First-principles data

We ran r²SCAN on ScAg$_{3}$ (space group Pmmn, orthorhombic) and found that its TCR at 300 K is 0.35 % per K, its resistivity ρ at T = 77 K is 2.2 μΩ cm, its ρ$_{wire}$ (8 nm, 300 K, best of three axes) is 23 μΩ cm, its current-weighted carrier mean free path ℓ (300 K) is 12 nm, its τ$_{Drude}$ (300 K) is 19 fs and its Wiedemann–Franz electronic thermal conductivity at 300 K is 59 W/m-K. We ran r2SCAN+rVV10 on CsRbNpS$_{3}$ (space group C2/c, monoclinic) and found that its m(Np) is 2.86 μ_B. We ran HSE on a Sc-on-Al substitution in Al$_{40}$O$_{60}$ glass (at.%) (remark: this method failed its lab check; a learned potential made the glass; often metastable) and found that its standard deviation over sites of the 0/-1 transition level above the valence band edge is 0.27 eV. We ran r²SCAN on La$_{2}$IrAu$_{3}$Ga$_{4}$ (space group P-4m2, tetragonal) and found that its calculated band gap with SOC is 0.00 eV. When Ge$_{22}$Sb$_{39}$Se$_{39}$ glass is calculated with r2SCAN with HSE06's shift (remark: a learned potential made the glass; this method failed a lab check: Tauc gap, between like materials), the calculated optical band gap (Tauc) is 0.600 eV. We ran r2SCAN with HSE06's shift on (Ta$_{2}$O$_{5}$)$_{0.275}$(SiO$_{2}$)$_{0.376}$(HfO$_{2}$)$_{0.282}$(Al$_{2}$O$_{3}$)$_{0.067}$ glass (remark: a learned potential made the glass) and found that its calculated optical band gap (Tauc) is 4.979 eV and its RI at 633 nm is 1.874. When Ti$_{2}$(SO$_{4}$)$_{3}$ (space group P-1, triclinic) is calculated with r2SCAN+U, the magnetic moment per atom is 0.12 μ_B/atom. We ran r²SCAN on AgAuZn$_{6}$ (space group P-6m2, hexagonal) and found that its free-carrier plasma energy without interband screening is 8.48 eV, its minimum unscreened ħω_p over polarizations is 8.40 eV, its lowest plasmon energy ħω_pl is 12.50 eV, its plasmonic FOM (−Re ε/Im ε) at 633 nm is 0.17, its fraction of incident sunlight absorbed by an opaque specimen is 23 % and its visible transmittance T$_{vis}$ at a film thickness of 10 nm is 13 %. When cubic TiC (100) on monoclinic In$_{2}$Ge$_{2}$O$_{7}$ (010) is calculated with r2SCAN+rVV10 (remark: this method failed a lab check: work of separation), the ideal work of separation is 1.24 J m⁻². We ran HSE on CdCN$_{2}$ (space group R-3m, rhombohedral) and found that its calculated energy gap is 3.63 eV. We ran HSE06 with spin–orbit coupling on holes in AlPO$_{4}$ (space group I-4, tetragonal) (remark: The holes are so heavy that they may hop rather than move in bands, which the calculation assumes) and found that its S (300 K, doping 1e+18 cm⁻³) is 764 μV/K, its S (300 K, doping 1e+19 cm⁻³) is 566 μV/K, its S (300 K, doping 1e+20 cm⁻³) is 369 μV/K and its S (300 K, doping 1e+21 cm⁻³) is 187 μV/K. We ran HSE on C$_{5}$H$_{7}$ClN$_{2}$O$_{3}$S (space group P2$_{1}$/c, monoclinic) and found that its calculated energy gap is 5.09 eV. When Ti3B4 (space group Immm) is calculated with r2SCAN+rVV10 (remark: doubtful: it includes the strain energy of another functional's geometry), the formation energy per atom is -1.01 eV per atom. We ran HSE on a Nb-on-Hf substitution in Hf$_{3}$SiO$_{8}$ (space group I-42m, tetragonal) (site 4d at 0 0.5 0.25) and found that its donor level (0/+1) above E$_{v}$ is 3.67 eV, its donor level (0/+1) below E$_{c}$ is 2.64 eV, its acceptor level (-1/0) above E$_{v}$ is 4.41 eV, its acceptor level (-1/0) below E$_{c}$ is 1.91 eV, its transition level (-3/-1) above E$_{v}$ is 6.02 eV and its transition level (-3/-1) below E$_{c}$ is 0.29 eV. We ran r²SCAN on VFeCo (space group I4mm, tetragonal) and found that its free-carrier plasma energy without interband screening is 4.73 eV, its minimum unscreened ħω_p over polarizations is 3.90 eV, its lowest plasmon energy ħω_pl is 15.56 eV, its fraction of incident sunlight absorbed by an opaque specimen is 43 %, its visible transmittance T$_{vis}$ at a film thickness of 10 nm is 19 % and its width of the hyperbolic frequency range is 0.00 eV. We ran r²SCAN on Ti4WC4N (space group R-3m) and found that its magnetic moment per atom is 0.00 μ_B/atom. When a Cr$_{3}$Al$_{4}$(103) slab (space group I4/mmm, tetragonal) (terminated by a half-occupied layer of Cr over Cr and Al) is calculated with r²SCAN, the sphere-integrated magnetisation of the outermost chromium atoms is 3.71 μ_B. When NbFe$_{2}$ (space group Fd-3m, cubic) is calculated with r²SCAN, the colour parameter L* is 81, the colour parameter a* is 1, the b* is 1 and the CIELAB chroma C* is 2. When monoclinic SrNb$_{2}$O$_{6}$ is calculated with r²SCAN, the density ρ is 5.14 g cm⁻³, the formation energy with respect to competing phases is -32 meV atom⁻¹ and the E$_{coh}$ is 6.65 eV per atom. Experiment gives it a density of 5.11 g/cm³ (monoclinic, 298 K). We ran r2SCAN+U on Sr$_{4}$Nb$_{3}$MoO$_{12}$ (space group Im-3m, cubic) and found that its absolute value of eQV_zz/h at the niobium nucleus is 31.7 MHz, its highest-frequency Nb NQR line is 5.28 MHz and its V$_{zz}$(Mo) is 0.00 ×10²¹ V/m². We ran r2SCAN+rVV10 on F-43m InAs(110) on P63/mmc MoTe2(0001) and found that its ideal work of separation is 0.269 J m⁻², its minimum distance across the interface d$_{min}$ is 3.51 Å and its dipole potential step across the interface is 0.134 eV. When Y$_{6}$Pd$_{2}$Zn (space group Immm, orthorhombic) is calculated with r²SCAN, the interband ε$_{2}$ at 3 eV is 8.1 and the interband ε$_{2}$ at 5 eV is 5.9. We ran r²SCAN on LaAu$_{8}$Ga$_{4}$ (space group I4/mmm, tetragonal) and found that its colour parameter L* is 87, its colour parameter a* is 1, its b* is 8 and its CIELAB chroma C* is 8. We ran GGA-PBEsol on SrNiSeO$_{6}$ (space group P312, trigonal) and found that its CBM effective mass is 2.00 m0. We ran r2SCAN with HSE06 band edges on Sb on Sc's site in Ba2ScSbO6 (space group Fm-3m) (in the growth that favours it most) (remark: further charges may be stable) and found that its formation energy ΔE$_{f}$ with the Fermi level at the center of the bandgap is 0.25 eV. We ran r²SCAN on V$_{5}$Rh$_{6}$Si (space group Immm, orthorhombic) and found that its DOS at E$_{F}$ is 0.36 per eV per atom. When Rb$_{2}$Na$_{2}$OsO$_{6}$ (space group C2/m, monoclinic) is calculated with r²SCAN, the V$_{zz}$(Rb) is -8.75 ×10²¹ V/m², the asymmetry parameter of the electric field gradient at Rb is 0.40, the absolute value of eQV_zz/h at the rubidium nucleus is 28.2 MHz, the highest-frequency Rb NQR line is 14.5 MHz, the V$_{zz}$(Na) is 1.02 ×10²¹ V/m² and the asymmetry parameter of the electric field gradient at Na is 0.06. When LaNiPdAl5 (space group Imm2) is calculated with r²SCAN, the interband ε$_{2}$ at 0.5 eV is 33, the interband ε$_{2}$ at 0.75 eV is 37, the interband ε$_{2}$ at 1 eV is 25, the interband ε$_{2}$ at 1.25 eV is 21, the interband ε$_{2}$ at 1.5 eV is 20 and the interband ε$_{2}$ at 2 eV is 24. When β-ZnMoO$_{4}$ (+1.5% uniaxial strain along [001]) is calculated with LC-ωPBE, the calculated energy gap is 9.16 eV. In the lab, ZnMoO4 (P2/c) shows an optical gap of 3.17 eV (at an unstated temperature, by optical absorption, on a powder of microcrystals). When Cd$_{2}$BeO$_{3}$ (space group Cmc2$_{1}$, orthorhombic) (start: r²SCAN) is calculated with GW (G0W0@r2SCAN), the calculated energy gap is 2.41 eV. We ran r²SCAN on YScAg$_{2}$ (space group P4/mmm, tetragonal) and found that its DOS at E$_{F}$ is 0.64 per eV per atom. When CaLaCuGe3 (space group Fmmm) is calculated with r²SCAN, the interband ε$_{2}$ at 3 eV is 15 and the interband ε$_{2}$ at 5 eV is 7.9.